At the r²SCAN level, Li3La2CeS6 (space group C2/m) shows a local magnetic moment on Ce of 0.99 μ_B. At the HSE06+D3 level, C18H10F6 (space group P-1, no. 2) (under an applied pressure of 2 GPa) shows a d_max from F to its first coordination shell of 1.347 angstrom and a relative volume change of -11.28 %. According to r²SCAN, Zr10WSb5 (space group I422, no. 97) has a B0 of 118 GPa. At the r²SCAN level, a (21-30) slab of Mg3(BO3)F3 (space group P63/m, no. 176) shows a surface energy of 1.05 J m-2. According to PBEsol ΔSCF, scaled to measurement, Sr9Lu3ScGa2O18 (space group P-3, no. 147) has an estimated energy of the first Ce³⁺ 4f–5d absorption band of 2.05 eV. At the r2SCAN+rVV10 shifted to the HSE06 gap level, InAlP2Se8 (space group P222, no. 16) shows a refractive index n (λ → ∞) of 2.34, an electronic part of the relative permittivity (εel) of 5.49, a refractive index n (λ = 589 nm) of 2.50, a double refraction at long wavelengths of 0.140, an optical birefringence at 589 nm of 0.123 and a photon energy at which the direct absorption coefficient reaches 1 μm⁻¹ of 2.92 eV. At the rVV10 level, TiSSe (space group Pmn21, no. 31) shows a min. optical phonon freq. at Γ (imag. as negative) of -37.92 1/cm. At the r²SCAN level, Sr2Ir2Zn3 (space group C2/m, no. 12) shows a mean Bader charge on strontium atoms of 1.32 e, a mean Bader charge on iridium atoms of -1.40 e and a mean Bader charge on zinc atoms of 0.06 e. According to r²SCAN, K3AcOs2O9 (space group P-3m1) has a mean atomic volume of 14.4 Å³/atom. According to r²SCAN, AgBiP2Se6 (space group R-3) has an E_form of -0.24 eV/atom. At the r2SCAN0 level, Mg8Sc15SbO32 (space group R-3m) shows an E_form of -3.48 eV/atom. At the r2SCAN+rVV10 level, a neutral O vacancy in BaRhBiO6 (space group P312) (27-atom cell, from the pure elements) shows a formation energy E_f of 1.60 eV. According to r2SCAN+rVV10, CsK2CeI8 (space group P2/m) has a mean atomic volume of 42.5 Å³/atom. According to r2SCAN and r2SCAN+rVV10, InSbS4 (space group P2/m, no. 10) has a highest longitudinal-optic (LO) polar mode frequency of 353 1/cm. According to HSE06 + SOC, the interface of Si0.53125Ge0.46875 with Si0.40625Ge0.59375, coherently strained to (110)-oriented Si0.5Ge0.5 has a conduction-band offset (Si0.40625Ge0.59375 minus Si0.53125Ge0.46875) of 0.051 eV, a valence-band offset (Si0.53125Ge0.46875 minus Si0.40625Ge0.59375) of -0.124 eV, a theoretical bandgap of Si0.53125Ge0.46875 of 0.998 eV and a theoretical bandgap of Si0.40625Ge0.59375 of 0.925 eV. According to HSE, K3Pb2US6 (space group C2/m, no. 12) has a theoretical lowest direct bandgap of 2.25 eV. According to r²SCAN, the Mössbauer hyperfine parameters of 119Sn in TiRhPtSn (space group I-4m2, no. 119) has a chemical isomer shift of tin relative to SnO2 or CaSnO3 of 1.28 mm/s, a Sn quadrupole splitting of -0.67 mm/s, an electric field gradient Vzz at Sn of 8.06 ×10²¹ V/m² and a ηQ(Sn) of 0.00. According to r2SCAN+rVV10, CrTiTe4 (space group C2/m, no. 12) has an E_form of -0.59 eV/atom. At the LDA level, a neutral Cu vacancy in a sheet of CuAlTe2 (36-atom cell) shows a theoretical max. energy gap near EF of 1.096 eV and a theoretical energy gap between occupied and unoccupied states of 0.000 eV. At the WC level, CsPb2F5 (space group I4/mmm, no. 139) (+0.8% uniaxial deformation along [100]) shows a mean atomic volume of 19.1 Å³/atom. According to DD-RSH-CAM, La_Ba in BaLa2PtO5 (space group P4/mbm, no. 127) has a transition level ε(+1/−1) measured from the VBM of 3.78 eV and a transition level ε(+1/−1) measured down from the CBM of 0.81 eV. At the r²SCAN level, TiPSe (space group Immm, no. 71) shows a shear modulus μ of 87.5 GPa, a modulus of elasticity of 211 GPa, a transverse contraction ratio of 0.20, a theoretical density of 5.25 g/cm³, a bulk modulus of 117 GPa and a universal anisotropy of 0.33. At the r²SCAN level, La3Fe2B2N3 (space group I4/mmm) shows a C11 of 214 GPa, a C12 of 156 GPa, a C13 of 71.2 GPa, a C33 of 235 GPa, a C44 of 71.0 GPa and a C66 of 117 GPa. According to r2SCAN+U, RbCr(SO4)2 (space group P-3, no. 147) has a magnitude of the Cr quadrupole coupling constant of 2.93 MHz, a highest nuclear quadrupole resonance frequency of chromium of 1.46 MHz, an electric field gradient Vzz at S of -3.20 ×10²¹ V/m², a ηQ(S) of 0.00, a magnitude of the S quadrupole coupling constant of 5.37 MHz and a highest nuclear quadrupole resonance frequency of sulfur of 2.68 MHz.